Simulation summary

Cd1 Pb4 Te5 (No. 12), P = 3 GPa by HSE06 hybrid DFT -> volume per atom 31.3 A^3/atom
Ag1 Cu1 Sn1 Y2 (No. 38), P = 6 GPa by PET-OMAD-S (machine-learned potential) -> volume per atom 20.1 A^3/atom
S1 Sc2 Se2 (No. 71) by DFT (PBEsol) -> volume per atom 22.3 A^3/atom
Al2 Ga1 Mn1 (No. 194), up-up-down-down antiferromagnetic order by DFT (PBEsol) -> volume per atom 14.5 A^3/atom
CaTi2O4-type magnesium chromite by r²SCAN+U -> volume per atom 9.4 A^3/atom [experiment: MgCr2O4 (Fd-3m): volume 10.33 Å³/atom (diffraction)]
Ag2 Te3 Ti1 (No. 12) by r²SCAN+rVV10 -> volume per atom 26.2 A^3/atom
Al3 Cu1 S4 Te1 (No. 1) by r2SCAN meta-GGA -> volume per atom 22.0 A^3/atom
Cd3 Ga1 Pt10 Y2 (No. 38) by r2SCAN meta-GGA -> volume per atom 17.0 A^3/atom
P3 Pd4 Sr2 (No. 119) by r2SCAN meta-GGA -> volume per atom 19.0 A^3/atom
K1 La1 Se1 Te1 (No. 160) by PET-OMAD-S (machine-learned potential) -> volume per atom 34.4 A^3/atom
Pd1 Ta3 (No. 65) by LAK -> volume per atom 18.0 A^3/atom
Ba2 Mg1 P2 (No. 62) by r2SCAN meta-GGA -> volume per atom 31.2 A^3/atom
Pd1 Si2 Ta2 (No. 71) by MACE-MPA-0 (machine-learned potential) -> volume per atom 14.8 A^3/atom
Se1 Sn2 Te2 (No. 36), -1.5% [100] uniaxial strain by DFT (PBEsol) -> volume per atom 29.0 A^3/atom
Fe$_{2}$(S$_{2}$)(SO$_{4}$)$_{2}$·22H$_{2}$O (No. 2) by r²SCAN+rVV10 -> volume per atom 8.7 A^3/atom
TiTa2Al4 (I4/mmm) by r2SCAN meta-GGA -> volume per atom 17.0 A^3/atom
ordered Sc$_{2}$Te$_{2.5}$S$_{0.5}$ (No. 2) by HSE06 hybrid DFT -> volume per atom 28.2 A^3/atom
Ba6SrCa5 (C2/m) by r2SCAN meta-GGA -> volume per atom 55.6 A^3/atom
C1 La2 (No. 123), spin-restricted by rev-vdW-DF2 -> volume per atom 25.7 A^3/atom
Al1 Cu1 V1 (No. 129) by PET-MAD-S 1.6 (machine-learned potential) -> volume per atom 13.2 A^3/atom
Au1 O6 Sb2 (No. 14) by r2SCAN meta-GGA -> volume per atom 12.3 A^3/atom
Mo1 O8 Ti1 W1 (No. 4) by r²SCAN+rVV10 -> volume per atom 11.5 A^3/atom
Al1 Ba2 Zn1 (No. 44), under biaxial strain of -2.25% in the (100) plane by DFT (PBEsol) -> volume per atom 29.7 A^3/atom
Cs1 Na2 S1 Sb1 Se3 (No. 8) by r²SCAN+SOC -> volume per atom 32.9 A^3/atom